DFT results

Calculations on Hf₃TaAl₂C₂ (#156) with PBEsol yield an elastic constant C33 of 273.7 GPa, an elastic constant C44 of 124.2 GPa, a Poisson's ratio (Hill average) of 0.205, a longitudinal speed of sound in a polycrystal of 5.457 km/s, a transverse speed of sound in a polycrystal of 3.326 km/s and an elastic Debye temperature of 437.4 K.
With r²SCAN, we obtain for ThPdSn (#216) a formation energy of -0.95 eV per atom.
With r2SCAN+U, we obtain for CaY₂VO₆ (#1) a Curie temperature of 1.4 K, a mean field temperature of 1.9 K, a Curie Weiss temperature of 1.9 K, a magnon bandwidth of 1.9 meV, a spin wave stiffness of 5.7 meV Å² and an exchange stiffness of 0.02 pJ/m.
Calculations on Hg₃SnS₂F₆ (#164) with r2SCAN shifted to the HSE06 gap yield an onset of direct absorption at 1 per μm of 5.06 eV, a calculated onset above band gap of 0.53 eV, an onset of direct absorption at 10 per μm of 5.31 eV, a direct absorption at 589 nm of 0.00 per μm and an efficiency of an ideal solar cell 0.5 μm thick by direct absorption of 0.0 %.
Calculations on CaZnOS (#62) with r²SCAN yield a mean phonon frequency (Ca) of 202 cm-1, a mean phonon frequency (Zn) of 167 cm-1, a mean phonon frequency (O) of 413 cm-1 and a mean phonon frequency (S) of 234 cm-1.
With HSE06, we obtain for LaNiRhGe₂ (#129) a calculated band gap of 0.00 eV.
Calculations on CsBaPaS₄ (#107) with r2SCAN+rVV10 yield a mean electron effective mass of 3.20 electron masses.
With r²SCAN, we obtain for Hf₂ZnGa₃ (#65) an absorption of a small sphere in water (400 to 700 nm) of 11 μm²/μm³ and an absorption of a small sphere in water (700 to 1350 nm) of 5.4 μm²/μm³.
Calculations on Ir₂NiSi₂ (#156) with LAK yield a density of states within about 0.2 eV of the Fermi level of 0.658 states/eV per atom.
Calculations on conduction-band electrons in Al₆(BO₃)₅F₃ (#176) with HSE06 + SOC yield a Seebeck coefficient at 600 K (doping 1e+18 per cm³) of -512 μV/K, a Seebeck coefficient at 600 K (doping 1e+19 per cm³) of -316 μV/K and a Seebeck coefficient at 600 K (doping 1e+20 per cm³) of -138 μV/K.
Calculations on GeSi₃ (#115) with r2SCAN+rVV10 yield a bulk modulus of 93 GPa.
Calculations on As vacancy in FeAs4 (C2221) (site 8c at 0.22 0.48 0.7, in the growth that favours it most) with r2SCAN with HSE06 band edges yield a formation energy with Fermi level at valence band top (charge -1) of 2.48 eV and a formation energy with Fermi level at valence band top (charge -2) of 3.55 eV.
Calculations on La₂ScSbO₇ (#74) (at 600 K) with r²SCAN yield a median free path (heat carriers) of 10 nm, a median speed (heat carriers) of 3.2 km/s and a median lifetime (heat carriers) of 2.6 ps.
Calculations on ScGaN₂ (#164) with r²SCAN yield a hole mass (harmonic mean over directions) of 0.588 m_e and a median energy of the optical transitions of 5.980 eV.
Calculations on Ba₂CuAgCd₂S₅ (#8) with PET-OMAD-S+D3(BJ) (machine-learned potential) yield a formation energy of -1.14 eV per atom.
Calculations on CsRb₂PuCl₅ (#71) with r2SCAN+rVV10 yield a calculated band gap of 0.00 eV.
Calculations on CsLa₃F₁₀ (#225) with r²SCAN yield a hydrostatic bulk modulus of 75.6 GPa.
With r²SCAN, we obtain for high-temperature LaBO₃ a highest polar longitudinal frequency of 1384 cm-1.
Calculations on YFe₂B₂ (#139) with r²SCAN yield a reflectance (450 nm) of 46 %, a reflectance (550 nm) of 47 %, a reflectance (633 nm) of 46 % and a reflectance (650 nm) of 48 %.
With r²SCAN, we obtain for Sn3NO4F3 (R3) a mean electron effective mass of 1.95 electron masses.
With r2SCAN+rVV10, we obtain for a nickel monosilicide (111) [Pnma]/barium orthoplumbate (001) [I4/mmm] stack (remark: this method failed a lab check: work of separation) a work of separation of 1.82 J/m².
Calculations on Sc₆AsS₅ (#12) with r²SCAN yield a mean Bader basin volume (Sc) of 10.8 Å³, a mean Bader basin volume (As) of 28.2 Å³ and a mean Bader basin volume (S) of 25.0 Å³.
Measurements on Ni3TeO6 (R3) find an ordered moment of 2.03 μB (for Ni, neutron powder diffraction). Calculations on Ni₃TeO₆ (#146) with r²SCAN yield a spin moment of Ni of 1.63 μB.
Calculations on Ta₂Mo (#139) with r²SCAN yield a field gradient Vzz (Ta) of -0.36 ×10²¹ V/m², a field gradient's asymmetry (Ta) of 0.00, a quadrupole coupling size (Ta) of 27.6 MHz, a highest NQR line (Ta) of 5.91 MHz, a field gradient Vzz (Mo) of 0.98 ×10²¹ V/m² and a field gradient's asymmetry (Mo) of 0.00.